Computed values

Calculations on BiSbTeSe2 (R3m) with RPBE (remark: it relaxed far from the starting structure) yield a unit-cell edge length a of 4.257 Å and a c of 36.793 Å. Experimentally, it has a = 4.16, c = 29.41 Å (powder XRD of crushed crystals).

Calculations on a vertical Mo0.75W0.25Se2/PtTeS heterostructure of monolayers with r²SCAN+rVV10 with HSE06 band edges yield a conduction-band offset (Mo0.75W0.25Se2 minus PtTeS) of 1.36 eV.

Calculations on TbMn4Si2 (Cmmm) with r²SCAN+DMFT at 600 K with a fixed double counting (remark: 4f levels left out) yield a daylight transmittance of a 10 nm film of the metal from dynamical mean-field theory of 22 %, a calculated paramagnetic-state gap in the dynamical mean-field theory calculation of optical properties of 0.0 eV, an optical spectral weight ratio SW_DMFT/SW_band (0.5 eV cutoff) of 82 %, an α_DMFT(λ = 5000 nm) of 22.2 per μm, a DMFT-calculated reflectivity R at λ = 5000 nm of 80 % and a share of incident solar energy absorbed by a flat surface in DMFT of 40 %.

With r²SCAN with spin–orbit coupling, we obtain for C10H21NO7 (P2_1) a r2SCAN+SOC band gap of 5.25 eV.

With r2SCAN, we obtain for MgAuGa (P-62m) a dip position in the reflection spectrum of 500 nm and a dip reflectance of 61 %.

With r2SCAN, we obtain for calcium metagermanate garnet a crystal density of 4.41 g/cc, a formation energy ΔEcp relative to the most competing phases of -9 meV per atom and a cohesive energy (E_coh) of 5.43 eV atom⁻¹. When it is measured, the density is 4.44 g/cm³ (garnet).

Calculations on Bi4Al7CrO18 (P2) with r²SCAN+U yield a CBM effective mass of 0.61 m0.

Calculations on BiSn5Te4 (I4/mmm) with r²SCAN+rVV10 yield an intensity reflection coefficient at 450 nm of 76 %, an intensity reflection coefficient at 550 nm of 74 %, an intensity reflection coefficient at 633 nm of 78 % and an intensity reflection coefficient at 650 nm of 78 %.

With r2SCAN, we obtain for BaCu(SO4)2 (P-1) a hole effective mass at 2° from the b axis of 4.4 m0 and a hole effective mass at 26° from the normal to the bc plane of 37 m0.

Calculations on the (100) facet of SrPtSi (P2_13) with r2SCAN yield a work function of 3.30 eV.

With r2SCAN, we obtain for LaCuW2O8 (P-1) a bulk elastic modulus of 94 GPa.

With r²SCAN+rVV10, we obtain for Cd2PoSe (P-4m2) a mean atomic volume of 32.8 Å^3/atom.